Calculated properties

With r2SCANh, we obtain for Ag4HgGe2S7 [Cc] (remark: without LO-TO splitting) a highest zone-center phonon frequency of 426 cm-1. Calculations on anti-rutile dititanium nitride (under uniaxial strain of +1.5% in the [110] direction) with PET-OMat-S (machine-learned potential) (remark: without LO-TO splitting) yield a highest zone-center phonon frequency of 620 cm-1. Calculations on CaCuO2 [P4/mmm] (+3% biaxial strain in the (100) plane) with PET-OMAD-S (machine-learned potential) (remark: without LO-TO splitting) yield a highest zone-center phonon frequency of 640 cm-1. In experiments on CaCuO2 (infinite-layer, P4/mmm), the highest zone-centre phonon is 573 cm⁻¹ (film, 300 K, infrared reflectivity). With MACE-MPA-0 (machine-learned potential), we obtain for GaB4P4Sb [Imm2] (remark: without LO-TO splitting) a highest zone-center phonon frequency of 537 cm-1.